DFT results

BLYP run on monoclinic Ga2BAlN3P (Pm) finished: mean atomic volume = 12.1 Å³ per atom
DFT (r2SCAN) run on tetragonal Ir5TiSc2B2 (P4/mbm) finished: mean atomic volume = 13.6 Å³ per atom
DFT (r2SCAN) run on rhombohedral HfY2CaSe6 (R-3m) finished: mean atomic volume = 28.3 Å³ per atom
hybrid DFT (HSE06) run on tetragonal MgBeSi2As4 (I-42m) finished: mean atomic volume = 20.9 Å³ per atom
DFT-PBEsol run on monoclinic Al4NbTi3 (Pm) finished: mean atomic volume = 16.0 Å³ per atom
DFT (LDA) run on tetragonal PdTa (P4/nmm) finished: mean atomic volume = 15.7 Å³ per atom
DFT (r2SCAN) run on cubic AlAgY2 (Fm-3m) finished: mean atomic volume = 24.1 Å³ per atom
DFT (r2SCAN) run on Sr4Ga11Ge12 (Pm-3n) finished: mean atomic volume = 22.9 Å³ per atom
DFT (r2SCAN) run on orthorhombic RhS2 (Pnma) finished: mean atomic volume = 16.7 Å³ per atom [measured: RhS2 (Pa-3): volume 14.40 Å³/atom (diffraction)]
DFT (r2SCAN) run on Cs7Au4F (C2/m) finished: mean atomic volume = 46.4 Å³ per atom
hybrid DFT (HSE06) run on monoclinic Tl3Y2AcTe6 (C2/m) finished: mean atomic volume = 36.8 Å³ per atom
DFT (r2SCAN) run on Zr3Rh2PdAlIn2 (Amm2), -2% biaxial strain in the (001) plane finished: mean atomic volume = 18.1 Å³ per atom
SCAN run on rhombohedral B4C finished: mean atomic volume = 7.3 Å³ per atom
DFT (r2SCAN) run on trigonal NpScPmO6 (P-31c) finished: mean atomic volume = 14.4 Å³ per atom
r2SCAN+U+rVV10 run on tetragonal MnK2CsCl5 (I4/mcm) finished: mean atomic volume = 29.0 Å³ per atom
r2SCAN+D3(BJ) run on orthorhombic CIN (Pmmn), at 1.5 GPa finished: mean atomic volume = 23.0 Å³ per atom
hybrid DFT (HSE06) run on GdPd3B (Pm-3m) finished: mean atomic volume = 16.0 Å³ per atom [measured: volume 14.25 Å³/atom (diffraction)]
DFT (r2SCAN) run on BiNpN (P4/nmm) finished: mean atomic volume = 21.9 Å³ per atom
DFT-PBEsol run on tetragonal AlMn2 (I4/mmm), (110) biaxial strain, ε = +0.5% finished: mean atomic volume = 11.3 Å³ per atom
EAM (force field) run on W (Pm-3n), +1.2% biaxial strain in the (110) plane finished: mean atomic volume = 15.5 Å³ per atom [measured: unstrained W (Pm-3n): volume 16.42 Å³/atom (diffraction)]
DFT-PBEsol run on trigonal AlGa3P2Sb2 (P3m1) finished: mean atomic volume = 24.2 Å³ per atom
DFT (r2SCAN) run on monoclinic Cu2Pd4Ti3 (C2/c) finished: mean atomic volume = 14.5 Å³ per atom
HSE06+D3 run on orthorhombic Bi2Ca (Cmcm) finished: mean atomic volume = 28.5 Å³ per atom [measured: volume 30.82 Å³/atom (diffraction)]
DFT (r2SCAN) run on Pd8GaAl2 (C2/m) finished: mean atomic volume = 14.6 Å³ per atom
PET-OMat-S (machine-learned potential) run on cubic AgCu2 (Fd-3m) finished: mean atomic volume = 14.0 Å³ per atom
HSEsol run on Cd32SnSe23S8 (Cm), no spin finished: mean atomic volume = 27.2 Å³ per atom
OFR2 run on Al7Sb (P-6m2) finished: mean atomic volume = 17.6 Å³ per atom
DFT (r2SCAN) run on rhombohedral AgCu2Pd4 (R-3m) finished: mean atomic volume = 14.4 Å³ per atom
HISS+SOC run on tetragonal AuNiAg2 (P4/mmm), at 3 GPa finished: mean atomic volume = 15.3 Å³ per atom
r2SCAN+rVV10 run on CaCo (R-3m) finished: mean atomic volume = 24.8 Å³ per atom
BEEF-vdW run on Ge3STe2 (Cm) finished: mean atomic volume = 27.8 Å³ per atom
DFT (r2SCAN) run on MgIrB (P6222) finished: mean atomic volume = 12.6 Å³ per atom